Simulation summary

vdW-DF3-opt2 run on InSi2SCl in P3m1, trigonal finished: computed energy gap = 1.29 eV
DD-r2SCANH with spin-orbit coupling run on silver pertechnetate in Pmn2_1, orthorhombic finished: computed energy gap = 3.61 eV
r2SCAN run on PbCdTe2 in C2/m, monoclinic, -1.5% biaxial strain in the (001) plane (remark: doubtful: the gap is so narrow that the bands may be crossed or inverted) finished: computed energy gap = 0.12 eV
r2SCAN+rVV10 run on GaSi2Se in P-3m1 finished: computed energy gap = 1.13 eV
HSE06 run on Bi(HF2)3 in Pm-3, cubic finished: computed energy gap = 6.64 eV
HSE06 run on cubic cesium lead bromide finished: computed energy gap = 2.13 eV
HSE06 run on MgF2 in I41/amd finished: computed energy gap = 9.38 eV [experimental value: MgF2 (P42/mnm): band gap = 12.4 eV (reflectance)]
PBE run on LaPd2Al3 in P6/mmm finished: computed energy gap = 0.00 eV [experimental value: band gap = 0 eV (a metal, no gap)]
vdW-DF2 run on K3Li5S4 in P-43m, cubic finished: computed energy gap = 2.61 eV
HSE06 run on K2PdSb2 in Cmcm, orthorhombic finished: computed energy gap = 1.20 eV
HSE06 run on yttrium oxyiodide in P4/nmm, tetragonal finished: computed energy gap = 4.44 eV
HSE06 run on Mn3SnTe4 in R-3m, rhombohedral finished: computed energy gap = 0.53 eV
r2SCAN run on K2Hg5Se6 in P-4m2 finished: computed energy gap = 0.00 eV
HSE06 run on ZrOsTe in F-43m, cubic finished: computed energy gap = 0.81 eV
HSE06 run on strontium hexafluorosilicate in Fm-3m, cubic finished: computed energy gap = 9.31 eV
r2SCAN+rVV10 run on CsTlBi2S4 in P2/m finished: computed energy gap = 1.29 eV
LDA run on NbAlN2 in P3m1, trigonal, on the lattice of WAlN2 finished: computed energy gap = 0.00 eV
PBEsol run on zinc-blende cadmium selenide in F-43m, cubic, +0.5% biaxial strain in the (001) plane finished: computed energy gap = 0.45 eV [experimental value: unstrained CdSe (sphalerite, F-43m): band gap = 1.7 eV (300 K, direct)]
r2SCAN+rVV10 run on Al2PAs in P-4m2, tetragonal finished: computed energy gap = 1.52 eV
HSE06@PBE run on antifluorite potassium sulfide, at 4 GPa finished: computed energy gap = 3.79 eV
HSE06 run on BaPbAu4S4 in C2, monoclinic finished: computed energy gap = 2.56 eV
LDA run on InAlN2 in Pmc2_1, orthorhombic finished: computed energy gap = 1.38 eV [experimental value: Al0.5In0.5N (alloy, wurtzite, P63mc): optical gap = 2.56 eV (film, sputtered on sapphire, degenerate n-type 10^20-10^21 cm-3, Burstein-Moss shifted)]
LDA run on YGaN2 in P-4m2, tetragonal, at 7.5 GPa finished: computed energy gap = 0.41 eV
PBE run on CsRbF2 in Fd-3m, cubic finished: computed energy gap = 5.38 eV
r2SCAN run on CaGeN2 in I-42d finished: computed energy gap = 3.35 eV
PBEsol run on B4 zinc oxide, +1% biaxial strain in the (0001) plane, other dimensions held finished: computed energy gap = 0.71 eV [experimental value: unstrained ZnO (P63mc): band gap = 3.44 eV]
r2SCAN+U run on Na3NiO4 in Pmn2_1, orthorhombic finished: computed energy gap = 0.87 eV
HSE06 run on MgSn3Br8 in R-3m, rhombohedral finished: computed energy gap = 2.81 eV
RPBE run on zinc-blende BeSe in F-43m, +1.5% uniaxial strain along [111], other dimensions held finished: computed energy gap = 3.85 eV [experimental value: unstrained BeSe (F-43m): band gap = 4.0 eV]
r2SCAN run on magnesium bismuthide in Ia-3, cubic, no spin finished: computed energy gap = 1.04 eV [experimental value: Mg3Bi2 (amorphous): band gap = 0.15 eV (film)]
PBEsol run on CsGaF4 in Pmmn, orthorhombic finished: computed energy gap = 5.43 eV
GW (G₀W₀@r2SCAN) run on rhombohedral barium titanate in R3m, rhombohedral finished: computed energy gap = 4.25 eV [experimental value: BaTiO3 (P4mm): band gap = 3.3 eV (n-type)]